Calculated properties

tetragonal Cu2CdPbTe4 in I-42m, #121 / PET-OMat-S (machine-learned potential) (remark: without LO-TO splitting) / highest optical phonon frequency at Γ: 161 cm^-1
YPS4 in I41/acd / r²SCAN / average frequency weighted by the Y partial VDOS: 126 cm^-1 / average frequency weighted by the P partial VDOS: 421 cm^-1 / average frequency weighted by the S partial VDOS: 246 cm^-1
tetragonal Ba2S in P4/nmm, #129 / r2SCAN+rVV10 / mean atoms-in-molecules (AIM) basin volume for Ba: 46.3 Å3 / mean atoms-in-molecules (AIM) basin volume for S: 37.5 Å3
tetragonal PdCrO4 in I4_1md, #109 / r²SCAN / computed E_CBM − E_VBM in the gapped spin channel: 1.02 eV
Pt, +0.75% equibiaxial strain in (111) / GFN1-xTB (tight binding) / volume per atom: 17.2 Å3/atom; vs expt.: unstrained Pt (Fm-3m): volume = 15.08 Å³/atom (diffraction)
tetragonal Ti2V2Rh in I4/mmm, #139 / r²SCAN / ρλ along the worst axis: 35.4 ×10⁻¹⁶ Ω m²
tetragonal Li2BaGeTe4 in I-42m, #121 / Boltzmann equation in r2SCAN / off-diagonal fraction κOD/κL at room temperature (BTE, r2SCAN): 4.56 % / anisotropy factor κ_lat(max)/κ_lat(min) at room temperature from the BTE with the r2SCAN meta-GGA: 1.32 / lattice thermal conductivity along the least conductive direction at room temperature (r2SCAN): 1.37 W/m·K / mean relative phonon linewidth at room temperature (BTE, r2SCAN): 2.55 % / average lattice thermal conductivity at room temperature from the Boltzmann transport equation with r2SCAN: 1.67 W/m·K
monoclinic Cd7Se2Te5 in C2/m, #12 / r²SCAN / N(E) within ~0.4 eV of EF: 0.247 states/eV per atom
cubic FeRh(110)/hexagonal Nb2GaC(0001) / r2SCAN+rVV10 / work of separation per unit area: 4.94 J m-2 / minimum interfacial distance: 2.58 Å / CPD: 0.12 eV
Ca6SnSiO2 in P4/mmm / SevenNet-l3i5 (machine-learned potential) / volume per atom: 21.9 Å3/atom
hexagonal YScSi4CN6 in P6_3mc, #186 / r²SCAN / mean atoms-in-molecules (AIM) basin volume for Y: 15.2 Å3 / mean atoms-in-molecules (AIM) basin volume for Sc: 8.7 Å3 / mean atoms-in-molecules (AIM) basin volume for Si: 3.3 Å3 / mean atoms-in-molecules (AIM) basin volume for C: 16.4 Å3 / mean atoms-in-molecules (AIM) basin volume for N: 15.5 Å3
ZrCoNi2 in P4/mmm / r²SCAN / zirconium electric field gradient (Vzz): -0.60 ×10²¹ V/m² / EFG asymmetry parameter η at the Zr site: 0.00 / magnitude of e²qQ/h at the Zr site: 2.57 MHz / Zr NQR frequency ν_NQR (highest line): 0.770 MHz / cobalt electric field gradient (Vzz): -0.97 ×10²¹ V/m² / EFG asymmetry parameter η at the Co site: 0.00